ScYN2 in P4/nmm by PET-OMAD-S (machine-learned potential) -> entropy at 298.15 K 76.16 J/(mol K)
Mg2SrS3 in P-3m1 by PET-OMAD-S (machine-learned potential) -> entropy at 298.15 K 172.20 J/(mol K)
iridium (Ir) in R-3m by PET-OMAD-S (machine-learned potential) -> entropy at 298.15 K 34.80 J/(mol K); vs experiment: Ir (Fm-3m): standard entropy = 36 J/(mol K) (298 K)
CuPt-type GaAs0.5Sb0.5 by DFT-PBEsol -> entropy at 298.15 K 71.98 J/(mol K)
AuAg in R-3m by DFT (r2SCAN) -> entropy at 298.15 K 92.96 J/(mol K)
SrAuO2 in P4/mmm by DFT-PBEsol -> entropy at 298.15 K 133.00 J/(mol K)
MgRh2Al in P4/mmm by DFT (r2SCAN) -> entropy at 298.15 K 103.48 J/(mol K)
MgSi2 in R-3m by DFT (r2SCAN) -> entropy at 298.15 K 75.60 J/(mol K)
hexagonal close-packed metallic lead (Pb) by DFT-PBEsol -> entropy at 298.15 K 63.11 J/(mol K); vs experiment: Pb (cubic, Fm-3m): standard entropy = 65 J/(mol K) (298 K)
GaB2N2P in I-4m2 by PET-OMAD-S (machine-learned potential) -> entropy at 298.15 K 68.22 J/(mol K)
WCo in P4/mmm by DFT (r2SCAN) -> entropy at 298.15 K 61.74 J/(mol K)
Lu2AsPO8 in I-4m2 by DFT-PBEsol -> entropy at 298.15 K 221.8 J/(mol K), long-wavelength refractive index (mean over directions) 1.887, birefringence (extraordinary less ordinary index) 0.119
Pb3S2Se in P-3m1 by PET-OMAD-S (machine-learned potential) -> entropy at 298.15 K 292.02 J/(mol K)
delafossite AgAlO2 in R-3m, at 3 GPa by PET-OMAD-S (machine-learned potential) -> entropy at 298.15 K 70.36 J/(mol K)
Sr2CaTe3 in P-3m1 by PET-OMAD-S (machine-learned potential) -> entropy at 298.15 K 265.14 J/(mol K)
Sr2OTe in P4/nmm by DFT (r2SCAN) -> entropy at 298.15 K 147.44 J/(mol K)
hexagonal tungsten disilicide (WSi2) in P6_222 by PET-OMAD-S (machine-learned potential) -> entropy at 298.15 K 69.42 J/(mol K); vs experiment: WSi2 (tetragonal, I4/mmm): standard entropy = 64 J/(mol K) (298 K)
CaAuP in P6_3/mmc by PET-OMAD-S (machine-learned potential) -> entropy at 298.15 K 110.16 J/(mol K)
CaYS2 in P4/mmm by PET-OMAD-S (machine-learned potential) -> entropy at 298.15 K 112.80 J/(mol K)
ordered In0.5Ga0.5Sb in P3m1 by PET-OMAD-S (machine-learned potential) -> entropy at 298.15 K 85.20 J/(mol K)
SrO in P63/mmc by DFT (r2SCAN) -> entropy at 298.15 K 53.38 J/(mol K); vs experiment: SrO (Fm-3m): standard entropy = 54.4 J/(mol K) (298.15 K, evaluated compilation)
BaCuSb in P-6m2 by PET-OMAD-S (machine-learned potential) -> entropy at 298.15 K 133.86 J/(mol K)
B3PAsSb in P3m1 by PET-OMAD-S (machine-learned potential) -> entropy at 298.15 K 98.28 J/(mol K)
K2NiCl4 in P4/mmm by DFT (r2SCAN) -> entropy at 298.15 K 256.55 J/(mol K)
SnSi3 in P-6m2 by PET-OMAD-S (machine-learned potential) -> entropy at 298.15 K 105.60 J/(mol K)
TaNiSi4 in R-3m by DFT (r2SCAN) -> entropy at 298.15 K 146.34 J/(mol K)
CaMg2Sb2 in P-3m1 by PET-OMAD-S (machine-learned potential) -> entropy at 298.15 K 181.25 J/(mol K)
InPO4 in I41/amd by PET-OMAD-S (machine-learned potential) -> entropy at 298.15 K 102.12 J/(mol K)
SrCa2S3 in P-3m1 by PET-OMAD-S (machine-learned potential) -> entropy at 298.15 K 182.88 J/(mol K)
SrAl2P2 in P6_3/mmc by PET-OMAD-S (machine-learned potential) -> entropy at 298.15 K 132.40 J/(mol K)
TiNbCN in P4/mmm by DFT-PBEsol -> entropy at 298.15 K 65.24 J/(mol K)
CaCdO2 in R-3m by DFT-PBEsol -> entropy at 298.15 K 96.32 J/(mol K), mean electronic relative permittivity 4.758, long-wavelength refractive index (mean over directions) 2.181, birefringence (extraordinary less ordinary index) -0.045